Simulation summary

Formula	Space group	Case	Functional	Remark	Result	experiment
Au1 Co3 N1	Pm-3m	-	r²SCAN	-	elastic constant (C11) 356 GPa; elastic constant (C12) 140 GPa; elastic constant (C44) 84.5 GPa	-
zinc trifluoromethanesulfonate	R-3	mobile electrons	HSE06+SOC	-	highest power factor over relaxation time (300 K) 5.2 ×10¹⁰ W/(m K² s); highest power factor over relaxation time (600 K) 8.6 ×10¹⁰ W/(m K² s); highest power factor over relaxation time (900 K) 8.9 ×10¹⁰ W/(m K² s)	-
cinnabar-type mercury(II) oxide	-	-	DD-r2SCANH with spin-orbit coupling	-	calculated band gap 2.78 eV	HgO (Pnma): band gap 1.9 eV (powder)
La3 Li1 Sn1 Te3	P2_1/m	-	r²SCAN	-	volume 34.0 Å³ per atom	-
S1 Se4 Zn5	P3m1	-	r²SCAN	-	vibrational free energy (50 K) 30 meV/atom; vibrational free energy (100 K) 25 meV/atom; vibrational free energy (200 K) 5 meV/atom; vibrational free energy (298 K) -26 meV/atom; vibrational free energy (600 K) -165 meV/atom; vibrational free energy (1000 K) -408 meV/atom	-
GaAl5	P-3m1	-	r²SCAN	-	electrons per atom (filled shells, Ga 4s) 1.2; band centre from the Fermi level (filled shells, Ga 4s) -5.67 eV; electrons per atom (filled shells, Ga 4p) 2.0; band centre from the Fermi level (filled shells, Ga 4p) -4.67 eV; electrons per atom (filled shells, Al 3p) 2.0; band centre from the Fermi level (filled shells, Al 3p) -4.60 eV	-
chalcopyrite-type CuPN2	-	-	HSE06	-	volume 9.6 Å³ per atom	-
Ag1 Nb3 Pd1	I4mm	-	r²SCAN	-	calculated band gap 0.00 eV	-
Al3 Ba3 In2	P6_3/mmc	-	r²SCAN	-	reflectance (450 nm) 52 %; reflectance (550 nm) 50 %; reflectance (633 nm) 52 %; reflectance (650 nm) 52 %	-
Cu1 O2 Y1	P2/c	-	r2SCAN+U	-	density 5.29 g/cm³; energy above competing phases 35 meV/atom	-
Au1 Bi2 Pt7 Sb2	I4/mmm	-	r²SCAN	-	permittivity at 633 nm (ε1) -13; permittivity at 633 nm (ε2) 18	-
Ga1 Pt5 Ti6	C2/m	-	r²SCAN	-	mean Bader charge (Ti) 1.35 e; mean Bader charge (Pt) -1.53 e; mean Bader charge (Ga) -0.44 e	-
film of MgGeAs2(001) (I-42d) on Sr2In2O5(100) (Ima2)	-	-	r2SCAN+rVV10	-	shortest distance across 1.80 Å; interface dipole 1.28 eV	-
Ba2 Sn3 Zn2	Cmcm	-	r²SCAN	-	nearest neighbours (Zn–Zn) 2.65 Å; nearest neighbours (Zn–Sn) 2.73 Å; nearest neighbours (Ba–Zn) 3.39 Å; nearest neighbours (Ba–Sn) 3.54 Å	-
Mn1 Ni2 Ta1	I4/mmm	-	PBEsol+SOC	-	density of states within about 0.4 eV of the Fermi level 0.806 states/eV per atom; largest spin moment on one atom 2.231 μB; largest orbital moment on one atom, in size 0.025 μB	-
Cl4 Li1 Ti1	P2/m	-	r2SCAN+U+rVV10	-	electron mass (at 2° from a) 6.1 m_e; electron mass (at 2° from the normal to the ab plane) 28 m_e	-
Ni1 Ti2	Fd-3m	-	r²SCAN	-	magnetisation 0.071 T; spin polarisation at Fermi level -15 %	-
SrRuRhSb2	I-4m2	-	r²SCAN	-	absorption of a small sphere in water (400 to 700 nm) 20 μm²/μm³; absorption of a small sphere in water (700 to 1350 nm) 6.2 μm²/μm³	-
C1 S4 Sc5	I4/mmm	-	r²SCAN	-	resistivity times mean free path along worst axis 30.7 ×10⁻¹⁶ Ω m²	-
Al1 Ga1 Mg1 S3 Te1	P1	-	PBEsol	-	formation energy -0.90 eV per atom	-
Fe2 Mn3 Ni1 Pt2	Pmm2	biaxial ε_∥ = +3%, (001) plane	PBEsol	-	density of states within about 0.2 eV of the Fermi level 1.114 states/eV per atom; spin polarisation near the Fermi level 16.60 %; largest spin moment on one atom 2.827 μB; energy relative to the unstrained cell 11.02 meV/atom; mean in-plane stress, positive in tension 4.794 GPa	-
Ag2 Cd1 Se2 Si1 Te2	Fmm2	(110) facet, 12.1 Å thick film	LDA	doubtful: the cells may differ in a second way, such as a distortion that only some of them made, so their differences needn't come from the stated change	surface ionization energy 5.61 eV	-
BaZn2Al4	Cmmm	-	r²SCAN	-	unscreened plasma energy of free electrons 5.87 eV; least unscreened plasma energy over polarisations 3.90 eV; lowest plasmon 12.09 eV; plasmonic quality −ε1/ε2 at 633 nm 0.75; sunlight absorbed by an opaque piece 28 %; daylight through a 10 nm film 18 %	-
B2 Ba2 O6 Sr1	C2/m	hole carriers	HSE06+SOC	-	Seebeck coefficient at 300 K (doping 1e+18 per cm³) 676 μV/K; Seebeck coefficient at 300 K (doping 1e+19 per cm³) 478 μV/K; Seebeck coefficient at 300 K (doping 1e+20 per cm³) 282 μV/K; Seebeck coefficient at 300 K (doping 1e+21 per cm³) 117 μV/K	-